Experimentally, ZnTe (zincblende, F-43m) at ambient pressure has a band gap of 2.3 eV. the zinc telluride ZnTe (at 0.5 GPa) was studied in GW (G₀W₀@PBEsol), where its theoretical smallest direct gap equals 2.288 eV.
Measurements on CuI (F-43m) find a band gap of 2.95 eV (298 K). Within rSCAN, γ-CuI [F-43m] is found to have a theoretical smallest direct gap of 1.662 eV.
Au5Cl4Br [I4/mmm] was studied in PBEsol0, where its theoretical smallest direct gap equals 2.835 eV.
dolomite CaMgC2O6 (at 6 GPa) was studied in HSE06@PBE, where its theoretical smallest direct gap equals 7.776 eV.
Measurements on NaSnAs (P63mc) find a smallest direct gap of 0.76 eV (powder, diffuse reflectance). Within GW (G₀W₀@PBE), NaSnAs [P63mc] is found to have a theoretical smallest direct gap of 0.945 eV.
In experiments on SrS (Fm-3m), the smallest direct gap is 4.83 eV (NaCl type, single crystal, 2 K, direct gap at X point). rock-salt SrS [Fm-3m] was studied in GW (G₀W₀@LDA), where its theoretical smallest direct gap equals 4.606 eV.
CuAu-ordered Ga0.5Al0.5As [P-4m2] was studied in PBE, where its theoretical smallest direct gap equals 1.090 eV.
Within HSE06@PBE, ordered Hf0.75Zr0.25O2 [P-4m2] (-1% biaxial strain in the (100) plane) is found to have a theoretical smallest direct gap of 6.381 eV.
Experimentally, NaTaO3 (Pnma) has a band gap of 4.0 eV (perovskite, approximate). orthorhombic NaTaO3 [Pnma] was studied in HSE06@PBE, where its theoretical smallest direct gap equals 4.514 eV.
In the lab, unstrained GaS (hexagonal layered, P63/mmc) shows a smallest direct gap of 3.1 eV. the gallium sulfide GaS [P-6m2] (+3% biaxial strain in the (0001) plane, other dimensions held) was studied in GW (G₀W₀@PBE), where its theoretical smallest direct gap equals 2.036 eV.
the thallium yttrium sulfide TlYS2 [R-3m] (on the lattice of KYS2) was studied in mBJ, where its theoretical smallest direct gap equals 2.760 eV.
LuInTa2O8 [P2] (+1.5% biaxial strain in the (001) plane) was studied in r²SCAN, where its theoretical smallest direct gap equals 4.290 eV.
Experimentally, BeSe (F-43m) has a smallest direct gap of 5.5 eV (zincblende, direct gap at zone centre). zinc-blende BeSe [F-43m] was studied in r²SCANh, where its theoretical smallest direct gap equals 5.742 eV.
antifluorite Li2S (-3% uniaxial strain along [111]) was studied in PBEsol, where its theoretical smallest direct gap equals 4.185 eV.
Within mBJ, ZrPtGe [F-43m] is found to have a theoretical smallest direct gap of 1.998 eV.
As measured, unstrained SiO2 (P42/mnm) has an optical gap of 8.75 eV (single crystal, 290 K, optical absorption threshold). beta-cristobalite SiO2 [I-42d] (-1% uniaxial strain along [001]) was studied in PBE, where its theoretical smallest direct gap equals 6.664 eV.
Within GLLB-SC, a sheet of W2MoS3Se3 [Cm] (1 layer) is found to have a theoretical smallest direct gap of 2.333 eV.
Measurements on Cd0.2Zn0.8Se (alloy, zincblende, F-43m) find a band gap of 2.37 eV (film, 300 K, spectroscopic ellipsometry). ordered Cd0.2Zn0.8Se [R3m] (-0.5% biaxial strain in the (0001) plane) was studied in PBEsol, where its theoretical smallest direct gap equals 0.785 eV.
Within HSE06, CdZnO2 [Cmmm] (on the lattice of MgZnO2) is found to have a theoretical smallest direct gap of 1.605 eV.
Within PBE0@PBE, BaAlGeH [P3m1] is found to have a theoretical smallest direct gap of 2.131 eV.
Experimentally, unstrained CdTeMoO6 (tetragonal, P-421m) has a band gap of 3.59 eV. CdTeMoO6 [P-421m] (+1.2% biaxial strain in the (001) plane) was studied in optB88-vdW, where its theoretical smallest direct gap equals 3.231 eV.
RbN3 [P4/mmm] was studied in PBEsol0, where its theoretical smallest direct gap equals 5.673 eV.
Within HSE06, a freestanding sheet of magnesium calcium chloride MgCaCl4 is found to have a theoretical smallest direct gap of 6.918 eV.
Within PBEsol, NbN [I41md] is found to have a theoretical smallest direct gap of 0.644 eV.
chalcopyrite-type LiPN2 (+2% uniaxial strain along [100], other dimensions held) was studied in HSE06@PBE, where its theoretical smallest direct gap equals 6.018 eV.
ordered Sc0.5In0.5N [P4/mmm] was studied in GW (G₀W₀@PBE), where its theoretical smallest direct gap equals 1.125 eV.
Within PBEsol, the (11-20) surface of In5PAs4 [R3m] (8.6 Å film) is found to have a theoretical smallest direct gap of 0.908 eV.
Within HSE06@PBE, alpha-GeTe [R3m] is found to have a theoretical smallest direct gap of 1.044 eV.
Experiment gives BeO (P63mc) at ambient pressure a band gap of 10.6 eV. wurtzite BeO [P63mc] (at 20 GPa) was studied in GW (G₀W₀@PBE), where its theoretical smallest direct gap equals 11.36 eV.
TiSiC2 [P-4m2] (-3% biaxial strain in the (110) plane, other dimensions held) was studied in HSE06, where its theoretical smallest direct gap equals 0.944 eV.
the lithium lanthanum tungsten oxide LiLaW2O8 [I-4] (-2% biaxial strain in the (001) plane) was studied in PBE, where its theoretical smallest direct gap equals 4.056 eV.
As measured, CdTe (P63mc) has a band gap of 1.47 eV (film, UV-Vis absorption). Within HSE06@PBE, wurtzite CdTe [P63mc] (-3% biaxial strain in the (0001) plane, other dimensions held) is found to have a theoretical smallest direct gap of 1.415 eV.